Simulation summary

When Na2LiGa (Fm-3m) is calculated with DFT (r2SCAN), the atomic volume is 24.1 Å³ per atom.

When ordered Ba0.5Sr0.5TiO3 (Imm2) is calculated with rigid-ion Morse (force field) (remark: doubtful), the atomic volume is 12.5 Å³ per atom.

We ran DFT (PBEsol) on InAl2N3 (I-4m2) (-1.5% biaxial strain in the (001) plane) and found that its atomic volume is 11.8 Å³ per atom.

When BaMn2SnSb (P4/nmm) is calculated with DFT (r2SCAN), the atomic volume is 27.2 Å³ per atom.

We ran DFT (PBEsol) on LuTl3 (Pm-3m) and found that its atomic volume is 25.0 Å³ per atom. In experiments on it, the volume is 24.94 Å³/atom (diffraction).

We ran PW91 on Ru2Cu (P-3m1) and found that its atomic volume is 13.6 Å³ per atom.

When hexagonal close-packed yttrium (+1% biaxial strain in the (0001) plane) is calculated with DFT (PBEsol), the atomic volume is 31.8 Å³ per atom. When unstrained Y (P63/mmc) is measured, the volume is 33.79 Å³/atom (diffraction).

When Suzuki-type Li6MgBr8 (Fm-3m) is calculated with DFT (r2SCAN), the atomic volume is 22.1 Å³ per atom.

When Ti3VCN3 (P4mm) is calculated with DFT (PBEsol), the atomic volume is 9.2 Å³ per atom.

We ran PET-MAD-S 1.6 (machine-learned potential) on MgBe2N2 (P-3m1) (-0.5% uniaxial strain along [0001]) and found that its atomic volume is 7.5 Å³ per atom. Measurements on unstrained MgBe2N2 (P-3m1) find a volume of 7.70 Å³/atom (diffraction).

When BaPtCd2 (Cmcm) is calculated with DFT (r2SCAN), the atomic volume is 26.1 Å³ per atom.

We ran r²SCAN+rVV10 on ScGeO2N (R3m) and found that its atomic volume is 10.8 Å³ per atom.

When Zr2Nb2Fe3 (P6/mmm) is calculated with DFT (r2SCAN), the atomic volume is 16.3 Å³ per atom.

When RbSbO3 (I41md) is calculated with DFT (r2SCAN), the atomic volume is 15.0 Å³ per atom.

When LiLa3 (Pm-3m) is calculated with DFT (PBEsol), the atomic volume is 31.2 Å³ per atom.

We ran GFN1-xTB (tight binding) on Ti8C5 (R-3m) (-1.5% biaxial strain in the (0001) plane) and found that its atomic volume is 11.7 Å³ per atom.

We ran PET-OMAD-S+D3(BJ) (machine-learned potential) on ordered Cd0.5Zn0.5Se (R3m) (+3% biaxial strain in the (0001) plane) and found that its atomic volume is 25.3 Å³ per atom.

We ran MACE-MPA-0 (machine-learned potential) on TiMo (Pm-3m) and found that its atomic volume is 15.9 Å³ per atom.

When K4Fe(CN)5 (Cm) is calculated with DFT (r2SCAN), the atomic volume is 20.3 Å³ per atom.

When PtRh2O4 (C2/m) is calculated with DFT (r2SCAN), the atomic volume is 11.6 Å³ per atom.

We ran DFT (r2SCAN) on CsZrF5 (Imma) and found that its atomic volume is 20.0 Å³ per atom.

We ran DFT (r2SCAN) on Zr2NH3 (P-3m1) and found that its atomic volume is 8.7 Å³ per atom.

When ordered LiAlTe1.5Se0.5 (C2) is calculated with r²SCAN+rVV10, the atomic volume is 27.8 Å³ per atom.

We ran DFT (PBE) on EuP2N4 (Ama2) and found that its atomic volume is 12.3 Å³ per atom.